Computed values

Calculations on Cu$_{2}$GaAlTe$_{4}$ in I$\bar{4}$2m with HSE06 hybrid DFT yield a computed minimum direct energy gap of 1.12 eV. In experiments on Cu2GaAlTe4 (alloy, I-42d), the band gap is 1.65 eV (film, optical absorption).
Calculations on NbSbO$_{4}$ in C2/c with r2SCAN meta-GGA yield a D$_{calc}$ of 5.61 g/cm³, a signed distance to the hull of all other phases (positive above) of 15 meV atom⁻¹ and an E$_{coh}$ per atom of 5.68 eV atom⁻¹. Experimentally, NbSbO4 (stibiocolumbite, Pna21) has a density of 5.68 g/cm³.
With PET-MAD-S 1.6+D3(BJ) (machine-learned potential), we obtain for a 2D sheet of MoSTe in Cm (2 layers thick) an energy of cleavage of 0.4 J m⁻².
With PBE0@PBE, we obtain for rhombohedral sodium azide (at 5 GPa) a computed band gap of 5.8 eV.
Calculations on BaSrBiTaO6 in P21 with a calculation of effective masses (r2SCAN on HSE06's structure, without spin-orbit coupling) yield a ⟨m$_{h}$*⟩ (r²SCAN) of 0.89 m_e, a conduction-band density of states effective mass of 1.05 m_e, a smallest principal value of the conduction-band effective mass tensor of 0.57 m_e, an effective electron mass m$_{n}$* in the direction of largest mass of 1.71 m_e, an energy separation to the next conduction band at the CBM of 0.21 eV and a valence-band DOS effective mass of 1.81 m_e.
With PBE+D3(BJ), we obtain for a 2D sheet of Td-tungsten ditelluride (2 layers thick) an energy of cleavage of 0.6 J m⁻².
Calculations on CsCuMg2Te3 in Ama2 with r2SCAN, of the electrons alone, at long wavelengths yield a birefringence of 0.012 and a refractive index n of 2.411.
Calculations on rock salt hafnium carbide (at 8 GPa) with PET-MAD-S 1.6 (machine-learned potential) yield an atomic volume of 12 Å3/atom.
Calculations on YSI in Pmmn with r2SCAN+D4 yield a computed band gap of 3.1 eV.
Calculations on KAu$_{5}$P$_{2}$ in R3m with r2SCAN meta-GGA yield a magnetic moment per atom of 0.0 Bohr magnetons per atom.
Calculations on TiNbN$_{2}$ in P$\bar{6}$m2 with r2SCAN meta-GGA yield a C$_{13}$ of 109.8 GPa, a C$_{33}$ of 788.9 GPa, a C$_{44}$ of 135.4 GPa, a direction-averaged ω$_{p}$ of 3.342 eV, an in-plane Drude plasma frequency of 3.687 eV and a ħω_p,c of 2.514 eV. Experimentally, Ti0.5Nb0.5N (alloy, Fm-3m) has a plasma energy of 8.67 eV (film, ellipsometry) and a plasma energy of 8.57 eV (film, ellipsometry).
Calculations on NaRhO$_{2}$ in P6$_{3}$/mmc with r2SCAN meta-GGA yield a magnetic moment per atom of 0.0 Bohr magnetons per atom.
With r2SCAN meta-GGA, we obtain for RbKCu$_{2}$F$_{6}$ in I422 a D$_{calc}$ of 4.42 g/cm³, a signed distance to the hull of all other phases (positive above) of 2 meV atom⁻¹ and an E$_{coh}$ per atom of 3.85 eV atom⁻¹.
With r2SCAN meta-GGA, we obtain for Ho$_{3}$Au$_{5}$Sb$_{4}$ in P$\bar{4}$3m a D$_{calc}$ of 10.97 g/cm³ and a D(E$_{F}$) of 0.442 per eV per atom.
Calculations on Mn$_{6}$AlGaC$_{2}$ in Fm$\bar{3}$m (+1.6% [111] uniaxial strain) with DFT (PBE) yield an a-axis lattice constant of 7.641 Å, a D$_{calc}$ of 6.707 g/cm³, a mean nearest-neighbor separation of 2.065 Å, a smallest first-neighbour distance of aluminum of 2.683 Å, a d$_{max}$ from Al to its first coordination shell of 2.720 Å and an average transverse strain of -0.449 %.
Calculations on cadmium gallium telluride in I$\bar{4}$2m with HSEsol yield an atomic volume of 31 Å3/atom. Experiment gives CdGa2Te4 (I-4) a volume of 31.32 Å³/atom (diffraction).
With r2SCAN meta-GGA, we obtain for ScPt$_{2}$In in R$\bar{3}$m a D$_{calc}$ of 12.86 g/cm³, an E$_{coh}$ per atom of 5.41 eV atom⁻¹ and a D(E$_{F}$) of 0.49 per eV per atom.
With DFT (PBEsol), we obtain for LuPdZn in P$\bar{6}$2m an intrinsic coherence length ξ$_{0}$ of 208 nm, a λ$_{ep}$⟨(ħω)²⟩ of 85 meV², a superconducting gap variation over the Fermi surface of 32 %, a London penetration depth λ$_{L}$ in the clean limit of 63 nm and an Allen–Dynes logarithmic average frequency of 9.5 meV.
Calculations on GdB$_{5}$O$_{9}$ in P1 with r2SCAN meta-GGA (remark: the magnetic order is undecided) yield a highest magnetic moment on any atom of 6.86 μB, a spontaneous magnetization of 0.66 T and a min(E$_{non}$-FM) − E$_{FM}$ of 0.0 meV per magnetic atom.
Calculations on hcp strontium in P6$_{3}$/mmc with r2SCAN meta-GGA yield an ab-plane ρ × λ of 35.40 10⁻¹⁶ Ω m² and a ρλ figure of merit for c-axis transport of 20.12 10⁻¹⁶ Ω m².
With r2SCAN meta-GGA, we obtain for BNH$_{2}$ in R3m a ΔE$_{f}$ of -0.6 eV atom⁻¹.
With DFT (PBEsol), we obtain for niobium phosphide in I4$_{1}$md a bulk elastic modulus of 203 GPa. In the lab, NbP (I41md) shows a bulk modulus of 207 GPa (synchrotron XRD in a diamond anvil cell).
With r2SCAN meta-GGA, we obtain for TlGaBr$_{2}$F$_{2}$ in P4/mmm (temperature: 300) a largest eigenvalue of κ$_{lat}$ (r2SCAN, phonon BTE, T = 300 K) of 1.97 W/(m K), a smallest eigenvalue of the κ$_{L}$ tensor at room temperature (r2SCAN-BTE) of 0.70 W/(m K), a max/min LTC anisotropy at room temperature (DFT-r2SCAN + BTE) of 2.81, an average lattice thermal conductivity κ$_{L}$ at room temperature without isotope scattering (Boltzmann transport equation, r2SCAN) of 1.55 W/(m K), a mean relative phonon linewidth at room temperature (r2SCAN) of 7.9 % and a relative coherence contribution to the lattice thermal conductivity at room temperature (r2SCAN) of 12 %.
With r2SCAN meta-GGA, we obtain for RaCaPb2F8 in I-4m2 (remark: without LO-TO splitting) a maximum zone-center phonon frequency (no LO-TO splitting) of 342 cm-1.
Calculations on Hg2BeSnS4 in I-42m with r2SCAN meta-GGA yield a D$_{calc}$ of 5.79 g/cm³, a signed distance to the hull of all other phases (positive above) of 152 meV atom⁻¹ and an E$_{coh}$ per atom of 2.87 eV atom⁻¹.
With r2SCAN meta-GGA, we obtain for LiRhPdGe in Pnma an rms Fermi velocity of 6.57 10⁵ m/s and a plasma frequency anisotropy ω$_{p}$,max/ω$_{p}$,min of 1.26.
With SCAN, we obtain for aluminum phosphate in I$\bar{4}$ a computed band gap of 6.4 eV. Measurements on AlPO4 (phase not stated) find an optical gap of 8.1 eV.
Calculations on alpha-CsCl in Pm-3m (+0.5% biaxial strain in the (001) plane) with DFT-LDA yield a static dielectric constant κ of 7. In experiments on unstrained CsCl (Pm-3m), the static permittivity is 7.2.
With DFT (PBEsol), we obtain for SrZn$_{2}$As$_{2}$ in P$\bar{3}$m1 (using the SrZn$_{2}$Sb$_{2}$ cell parameters) a bulk elastic modulus of 22 GPa.
Calculations on tetragonal spinel iron chromite with r2SCAN meta-GGA yield an atomic volume of 10 Å3/atom. When FeCr2O4 (Fd-3m) is measured, the volume is 10.50 Å³/atom (diffraction).
Calculations on In$_{4}$SnTeBr$_{4}$ in Imm2 with HSEsol yield a computed minimum direct energy gap of 1.02 eV, a D$_{calc}$ of 5.47 g/cm³ and a signed distance to the hull of all other phases (positive above) of 36 meV atom⁻¹.
Calculations on Pb$_{3}$Sb$_{2}$Se$_{5}$Br$_{2}$ in P$\bar{3}$m1 with a calculation of effective masses (r2SCAN on HSE06+D3's structure, without spin-orbit coupling) yield an average effective mass of holes of 0.74 m_e, a conduction-band density of states effective mass of 0.37 m_e, a smallest principal value of the conduction-band effective mass tensor of 0.15 m_e, an effective electron mass m$_{n}$* in the direction of largest mass of 38.15 m_e, an energy separation to the next conduction band at the CBM of 0.69 eV and a valence-band DOS effective mass of 2.13 m_e.